First-principles data

compound  space group  measured  theory  result
chalcopyrite CuAlSe2  I-42d  -  r²SCAN  average linear thermal expansion coefficient at 300 K 8.8 10⁻⁶/K; mean α_L (300–1000 K) 9.5 10⁻⁶/K; direction-averaged linear thermal expansivity at 300 K from a full quasi-harmonic calculation 9.2 10⁻⁶/K; mode-averaged Grüneisen parameter ⟨γ⟩ at T = 300 K 1.06; isochoric temperature derivative of pressure at 300 K 1.9 MPa/K; ZPE-induced relative change in equilibrium volume 0.49 % of volume
AlSb  F-43m  linear thermal expansion coefficient 3.7 10⁻⁶/K (zincblende, 300 K), Grüneisen parameter 0.6 (high-temperature value, thermal expansion)  r2SCAN+rVV10  average linear thermal expansion coefficient at 300 K 4.3 10⁻⁶/K; mean α_L (300–1000 K) 4.9 10⁻⁶/K; direction-averaged linear thermal expansivity at 300 K from a full quasi-harmonic calculation 4.4 10⁻⁶/K; mode-averaged Grüneisen parameter ⟨γ⟩ at T = 300 K 0.57; isochoric temperature derivative of pressure at 300 K 0.73 MPa/K; ZPE-induced relative change in equilibrium volume 0.38 % of volume
orthorhombic CuBiO3  Pnma  -  r²SCAN  average linear thermal expansion coefficient at 300 K 6.4 10⁻⁶/K; mean α_L (300–1000 K) 7.8 10⁻⁶/K; direction-averaged linear thermal expansivity at 300 K from a full quasi-harmonic calculation 6.6 10⁻⁶/K; mode-averaged Grüneisen parameter ⟨γ⟩ at T = 300 K 0.36; isochoric temperature derivative of pressure at 300 K 0.80 MPa/K; ZPE-induced relative change in equilibrium volume 0.67 % of volume
scheelite-type BaMoO4  I41/a  linear thermal expansion coefficient 8.53 10⁻⁶/K (powder, 298 to 1273 K, high-temperature X-ray diffraction), volume 16.67 Å³/atom (298 K, diffraction)  r²SCAN  average linear thermal expansion coefficient at 300 K 11.5 10⁻⁶/K; direction-averaged linear thermal expansivity at 300 K from a full quasi-harmonic calculation 12.3 10⁻⁶/K; mode-averaged Grüneisen parameter ⟨γ⟩ at T = 300 K 1.12; isochoric temperature derivative of pressure at 300 K 2.1 MPa/K; ZPE-induced relative change in equilibrium volume 0.55 % of volume; V(300 K) 16.98 Å^3/atom
Ru7IrO16  Immm  -  r²SCAN  average linear thermal expansion coefficient at 300 K 4.3 10⁻⁶/K; mean α_L (300–1000 K) 5.7 10⁻⁶/K; direction-averaged linear thermal expansivity at 300 K from a full quasi-harmonic calculation 4.3 10⁻⁶/K; mode-averaged Grüneisen parameter ⟨γ⟩ at T = 300 K 1.14; isochoric temperature derivative of pressure at 300 K 3.3 MPa/K; ZPE-induced relative change in equilibrium volume 0.68 % of volume
pyrite IrO2  -  IrO2 (P42/mnm): linear thermal expansion coefficient 3.8 10⁻⁶/K (in the basal plane, 300 K)  r²SCAN  average linear thermal expansion coefficient at 300 K 3.9 10⁻⁶/K; mean α_L (300–1000 K) 5.1 10⁻⁶/K; direction-averaged linear thermal expansivity at 300 K from a full quasi-harmonic calculation 3.9 10⁻⁶/K; electronic thermal expansion coefficient α_el -0.1 10⁻⁶/K; mode-averaged Grüneisen parameter ⟨γ⟩ at T = 300 K 1.20; isochoric temperature derivative of pressure at 300 K 3.6 MPa/K